Calculated properties

With PBEsol+DMFT, we obtain for RhSn in P2_13, No. 198 (at 1.5 GPa) an electronic specific-heat coefficient γ of 1.370 mJ/(mol K²). With PBEsol+DMFT, we obtain for ScZrRu2 in I4/mmm, No. 139 an electronic specific-heat coefficient γ of 4.160 mJ/(mol K²). Calculations on BaTiAs2 in P6_3/mmc, No. 194 with PBEsol+DMFT yield an electronic specific-heat coefficient γ of 2.288 mJ/(mol K²). With r2SCAN meta-GGA, we obtain for Ta5Nb4Rh2 in C2/m, No. 12 an E_hull of 46 meV per atom, a cohesive energy of 7.17 eV per atom, a total density of states (TDOS) at EF of 0.56 per eV per atom, a bare Sommerfeld coefficient of 14.4 mJ/(mol K²), a volumetric mass density of 13.02 g/cm3 and a formation energy with SOC of -0.225 eV per atom. Calculations on CsIOF4 in Pnma, No. 62 with r2SCAN+rVV10, harmonic yield a highest phonon frequency from r2SCAN with van der Waals corrections of 898 cm^-1, a vibrational entropy at 298 K (dispersion-corrected r2SCAN) of 231.7 J/(mol K) and a most negative phonon frequency with r2SCAN+rVV10 (imaginary shown as negative, 0 if no mode is imaginary) of 0 cm^-1. Calculations on Ag2Au5Ge2 in P-1, No. 2 with r2SCAN meta-GGA yield an E_hull of 122 meV per atom, a cohesive energy of 3.33 eV per atom, a total density of states (TDOS) at EF of 0.21 per eV per atom, a bare Sommerfeld coefficient of 4.41 mJ/(mol K²), a volumetric mass density of 13.61 g/cm3 and a formation energy with SOC of 0.071 eV per atom. Calculations on Mg2Ni2Ga3 in C2/m, No. 12 with PBEsol+DMFT yield an electronic specific-heat coefficient γ of 5.152 mJ/(mol K²). Calculations on Pt3Pd2Cu in P-3m1, No. 164 (at 3 GPa) with PBEsol+DMFT yield an electronic specific-heat coefficient γ of 20.796 mJ/(mol K²). Calculations on La2Zn7Ga in P-4m2 with r2SCAN meta-GGA yield an E_hull of 14 meV per atom, a cohesive energy of 2.52 eV per atom, a total density of states (TDOS) at EF of 0.53 per eV per atom, a bare Sommerfeld coefficient of 12.6 mJ/(mol K²) and a volumetric mass density of 6.89 g/cm3. Calculations on amorphous silicon calcium oxynitride (Ca/(Si+Ca) = 0.29, N/(N+O) = 0.66) with r2SCAN+rVV10 (remark: a learned potential made the glass) yield a vibrational entropy S_vib at 300 K of 1.64 k_B per atom and a ZPE of 97.2 meV per atom. Calculations on RhAgP2O8 in C2/m (+3% biaxial strain in the (001) plane, other dimensions held) with PBEsol+DMFT yield an electronic specific-heat coefficient γ of 3.07 mJ/(mol K²). Calculations on V6Al2Sn in C2/m, No. 12 with r2SCAN meta-GGA yield an E_hull of 116 meV per atom, a cohesive energy of 4.41 eV per atom, a total density of states (TDOS) at EF of 0.68 per eV per atom, a bare Sommerfeld coefficient of 14.31 mJ/(mol K²), a volumetric mass density of 5.92 g/cm3 and a formation energy with SOC of -0.133 eV per atom. With PBEsol+DMFT, we obtain for NbIrIn in P-62m an electronic specific-heat coefficient γ of 3.660 mJ/(mol K²). Calculations on AgIn6Ga2 in C2/m with r2SCAN meta-GGA yield a cohesive energy of 2.50 eV per atom, a total density of states (TDOS) at EF of 0.36 per eV per atom, a bare Sommerfeld coefficient of 7.65 mJ/(mol K²) and a volumetric mass density of 7.20 g/cm3. Calculations on Y4C7 in P21/c with r2SCAN meta-GGA yield a phonon contribution to the entropy (T = 50 K) of 12 J/(mol K), a phonon contribution to the entropy (T = 100 K) of 52 J/(mol K), a phonon contribution to the entropy (T = 200 K) of 138 J/(mol K), a phonon contribution to the entropy (T = 298 K) of 210 J/(mol K), a phonon contribution to the entropy (T = 600 K) of 364 J/(mol K) and a phonon contribution to the entropy (T = 1000 K) of 493 J/(mol K). With r2SCAN meta-GGA, we obtain for Pd15ZnBi4 in P4/mmm, No. 123 an E_hull of 10 meV per atom, a cohesive energy of 3.86 eV per atom, a total density of states (TDOS) at EF of 0.44 per eV per atom, a bare Sommerfeld coefficient of 20.6 mJ/(mol K²), a volumetric mass density of 12.42 g/cm3 and a formation energy with SOC of -0.213 eV per atom. Measurements on Fe2B (I4/mcm) at ambient pressure find a Sommerfeld coefficient of 10.641 mJ/(mol K²). Calculations on Fe2B (iron hemiboride) in I4/mcm, No. 140 (at 1.5 GPa) with PBEsol+DMFT yield an electronic specific-heat coefficient γ of 35.07 mJ/(mol K²). Calculations on NASICON-type sodium zirconium arsenate (NaZr2(AsO4)3) with r2SCAN meta-GGA yield a heat capacity at constant volume (50 K) of 67 J/(mol K), a heat capacity at constant volume (100 K) of 157 J/(mol K), a heat capacity at constant volume (200 K) of 270 J/(mol K), a heat capacity at constant volume (298 K) of 329 J/(mol K), a heat capacity at constant volume (600 K) of 407 J/(mol K) and a heat capacity at constant volume (1000 K) of 432 J/(mol K). Calculations on Fr2YbF4 in I4/mmm, No. 139 with r2SCAN meta-GGA yield an E_hull of 0.0 meV per atom, a total density of states (TDOS) at EF of 0.55 per eV per atom, a bare Sommerfeld coefficient of 9.10 mJ/(mol K²), a volumetric mass density of 7.10 g/cm3 and a formation energy with SOC of -3.344 eV per atom. With r2SCAN+rVV10, we obtain for RbSrSnSe3 in Cmcm, No. 63 an E_hull of 62 meV per atom, a cohesive energy of 3.74 eV per atom, a total density of states (TDOS) at EF of 0.08 per eV per atom, a bare Sommerfeld coefficient of 1.08 mJ/(mol K²), a volumetric mass density of 4.29 g/cm3 and a formation energy with SOC of -1.345 eV per atom. With r2SCAN, quasi-harmonic to first order, at constant pressure, with the electrons' part, if any, we obtain for YCoC in P4/mmm a CP (r²SCAN, T = 300 K) of 61.5 J/(mol K). With r2SCAN+rVV10, we obtain for Sr3In4Bi4 in Immm, No. 71 an E_hull of 67 meV per atom, a cohesive energy of 2.97 eV per atom, a total density of states (TDOS) at EF of 0.26 per eV per atom, a bare Sommerfeld coefficient of 6.8 mJ/(mol K²), a volumetric mass density of 7.11 g/cm3 and a formation energy with SOC of -0.536 eV per atom. In the lab, GaSe (P-6m2) shows a bulk modulus of 35.5 GPa (synchrotron X-ray diffraction in a diamond anvil cell) and a heat capacity of 47.9 J/(mol K) (calorimetry 60-300 K). In the lab, GaSe (P63/mmc) shows a volume of 24.13 Å³/atom (diffraction). In the lab, GaSe (phase not stated) shows a density of 5.03 g/cm³ (298 K). Calculations on γ-gallium monoselenide (GaSe) in R3m, No. 160 with r2SCAN+rVV10 yield an equilibrium volume at 300 K of 24.76 Å³ per atom, a density ρ at T = 300 K of 4.99 g/cm3, a B_static of 26 GPa, a modulus of hydrostatic compression at a temperature of 0 K of 25 GPa, a modulus of hydrostatic compression at a temperature of 300 K of 24 GPa and a constant-pressure heat capacity at 300 K of 47.2 J/(mol K). With PBEsol+DMFT, we obtain for Mo2Si in P-31m, No. 162 an electronic specific-heat coefficient γ of 3.117 mJ/(mol K²). With PBEsol+DMFT, we obtain for TaWTi3C5 in R3m, No. 160 an electronic specific-heat coefficient γ of 7.88 mJ/(mol K²). With r2SCAN meta-GGA, we obtain for VPd6Ag5 in Cmmm, No. 65 an E_hull of 46 meV per atom, a cohesive energy of 3.74 eV per atom, a total density of states (TDOS) at EF of 0.44 per eV per atom, a bare Sommerfeld coefficient of 12.4 mJ/(mol K²) and a volumetric mass density of 10.78 g/cm3. Calculations on V2AuGa in P4/mmm, No. 123 with r2SCAN meta-GGA yield an E_hull of 0.0 meV per atom, a cohesive energy of 4.20 eV per atom, a total density of states (TDOS) at EF of 0.35 per eV per atom, a bare Sommerfeld coefficient of 3.28 mJ/(mol K²), a volumetric mass density of 10.21 g/cm3 and a formation energy with SOC of -0.318 eV per atom. With r2SCAN meta-GGA, we obtain for Hf4ZrC5 in I4/m an E_hull of 3 meV per atom, a cohesive energy of 7.99 eV per atom, a total density of states (TDOS) at EF of 0.12 per eV per atom, a bare Sommerfeld coefficient of 2.8 mJ/(mol K²), a volumetric mass density of 11.4 g/cm3 and a formation energy with SOC of -1.067 eV per atom. With r2SCAN meta-GGA, we obtain for Ag4AuZn3 in Pmm2, No. 25 an E_hull of 41 meV per atom, a cohesive energy of 2.47 eV per atom, a total density of states (TDOS) at EF of 0.25 per eV per atom, a bare Sommerfeld coefficient of 4.72 mJ/(mol K²), a volumetric mass density of 10.58 g/cm3 and a formation energy with SOC of -0.054 eV per atom. Calculations on ZrPdGe in Cmc2_1, No. 36 with PBEsol+DMFT yield an electronic specific-heat coefficient γ of 2.250 mJ/(mol K²). With PBEsol+DMFT, we obtain for IrCuO3 in C2/m, No. 12 an electronic specific-heat coefficient γ of 15.345 mJ/(mol K²). With r2SCAN+rVV10, we obtain for SnBi3 in R-3m, No. 166 an E_hull of 62 meV per atom, a cohesive energy of 2.71 eV per atom, a total density of states (TDOS) at EF of 0.37 per eV per atom, a bare Sommerfeld coefficient of 3.48 mJ/(mol K²), a volumetric mass density of 9.26 g/cm3 and a formation energy with SOC of 0.072 eV per atom.